Computed values

r2SCAN run on InAu6Sb (Pmm2), +1.5% uniaxial strain along [100] finished: lattice constant a = 5.029 Å, b-axis lattice constant = 5.949 Å, unit-cell parameter c = 5.079 Å, volumetric mass density = 15.50 g/cm³, avg. NN distance rNN = 2.896 Å, minimum first-shell distance around Sb = 2.876 Å
PBEsol run on VSrF6 (R-3m), no spin finished: lattice constant a = 7.132 Å, unit-cell parameter c = 6.872 Å, volumetric mass density = 4.156 g/cm³, avg. NN distance rNN = 1.946 Å
r2SCAN run on AgAuBa (C2/m), -0.75% uniaxial strain along [100] finished: lattice constant a = 11.84 Å, b-axis lattice constant = 4.876 Å, unit-cell parameter c = 8.354 Å, volumetric mass density = 8.516 g/cm³, avg. NN distance rNN = 3.007 Å, minimum first-shell distance around Au = 2.796 Å
PBEsol run on Mn2Ga2AlIn (Amm2) finished: lattice constant a = 4.207 Å, b-axis lattice constant = 5.355 Å, unit-cell parameter c = 8.819 Å, volumetric mass density = 6.538 g/cm³, avg. NN distance rNN = 2.518 Å
rVV10 run on Nb3KO8 (Cmcm) finished: lattice constant a = 3.833 Å, b-axis lattice constant = 21.304 Å, unit-cell parameter c = 9.018 Å [experimental value: a = 3.799, b = 21.16, c = 8.903 Å (diffraction, on the paper's own axes)]
r2SCAN run on Al2Se3 (I41md) finished: lattice constant a = 7.095 Å, unit-cell parameter c = 11.07 Å
r2SCAN run on SnPbO3 (C2/m) finished: lattice constant a = 14.31 Å, b-axis lattice constant = 3.257 Å, unit-cell parameter c = 7.639 Å, volumetric mass density = 7.979 g/cm³, avg. NN distance rNN = 2.100 Å, conventional unit-cell parameter β = 119.0 ° [experimental value: SnPbO3 (phase not stated): density 8.1 g/cm³]
rVV10 run on ordered SnS0.25Se1.75 (P3m1) finished: lattice constant a = 3.910 Å, unit-cell parameter c = 24.09 Å, volumetric mass density = 5.517 g/cm³, avg. NN distance rNN = 2.761 Å